DFT results

- CuAg4Au5 (P4/mmm): DFT (r2SCAN) elastic tensor component C11 170 GPa, elastic tensor component C12 105 GPa, elastic tensor component C13 122 GPa, elastic tensor component C33 154 GPa, elastic tensor component C44 43.2 GPa, elastic tensor component C66 21.6 GPa
- lanthanum copper zinc germanide La2CuZn3Ge4 (P-4m2): DFT (r2SCAN) ε2^inter(3 eV) 16, ε2^inter(5 eV) 7.9
- NiF3 (Fd-3m): DFT (r2SCAN) atomic volume 15 Å³ per atom
- ZrSeS2 (P2_1/m): G0W0 from r2SCAN fast impact-ionisation onset E_onset (electrons, G0W0) 5.52 eV, computed G0W0 quasiparticle gap used in the ionisation rate calculation 1.59 eV, G0W0 onset of fast hole-initiated impact ionisation 4.6 eV, hot-electron lifetime 15 eV above the conduction band edge (G0W0) 0.56 fs
- thortveitite-type Sc2Si2O7, at 10 gigapascals: MACE-MPA-0+D3(BJ) (machine-learned potential) atomic volume 11 Å³ per atom; vs experiment: Sc2Si2O7 (C2/m) at ambient pressure: volume 11.47 Å³/atom (diffraction)
- CoPd2Cu (R3m): hybrid DFT (HSE06) computed VBM–CBM gap 0.0 eV
- Sr2Rh2Fe (Immm): PET-OMat-S (machine-learned potential) (remark: not the ground state) ΔHf -0.1 eV atom⁻¹
- intermetallic Ag6Zn3Al2 (R-3m): DFT (r2SCAN) Re εr at 633 nm wavelength -19, optical dielectric constant (imaginary part, 633 nm) 16
- potassium strontium cadmium sulfide K2SrCd2S4 (C2/m): DFT (r2SCAN) static k value 11
- palladium copper germanide Pd3CuGe2 (Ibam): DFT (r2SCAN) zz component of the Cu electric-field-gradient tensor in its principal axis system -3.22 ×10²¹ V/m², EFG asymmetry parameter η at the Cu site 0.05, magnitude of the Cu quadrupole coupling constant 17.1 MHz, highest NQR transition frequency for Cu 8.57 MHz, zz component of the Ge electric-field-gradient tensor in its principal axis system -5.61 ×10²¹ V/m², EFG asymmetry parameter η at the Ge site 0.76
- magnesium zinc oxide Mg3ZnO4 (Pm-3m), CB electrons: HSE06 with spin–orbit coupling 600 K Seebeck coefficient when doped to 1e+18 carriers per cubic centimeter -430 μV/K, 600 K Seebeck coefficient when doped to 1e+19 carriers per cubic centimeter -237 μV/K, 600 K Seebeck coefficient when doped to 1e+20 carriers per cubic centimeter -83 μV/K
- Ca2Rh3Si (R-3m), (10-11) surface: DFT (r2SCAN) r2SCAN energy change on adsorption of N2 without dissociation -1.28 eV
- Ca2PtCu2 (Immm): DFT (r2SCAN) width of the hyperbolic region 0.00 eV, mean imaginary part of the interband dielectric function from 800 to 2500 nm 19
- β-TeI, CB electrons: HSE06 with spin–orbit coupling 900 K Seebeck coefficient when doped to 1e+18 carriers per cubic centimeter -588 μV/K, 900 K Seebeck coefficient when doped to 1e+19 carriers per cubic centimeter -411 μV/K, 900 K Seebeck coefficient when doped to 1e+20 carriers per cubic centimeter -216 μV/K, 900 K Seebeck coefficient when doped to 1e+21 carriers per cubic centimeter -61 μV/K
- CaY2Ir9 (R-3m): DFT (r2SCAN) ε2^inter(0.5 eV) 112, ε2^inter(0.75 eV) 63, ε2^inter(1 eV) 54, ε2^inter(1.25 eV) 42, ε2^inter(1.5 eV) 41, ε2^inter(2 eV) 32
- MnFe5Si4 (C2/m), (510) surface: DFT (r2SCAN) γ_surf 2.1 J m⁻²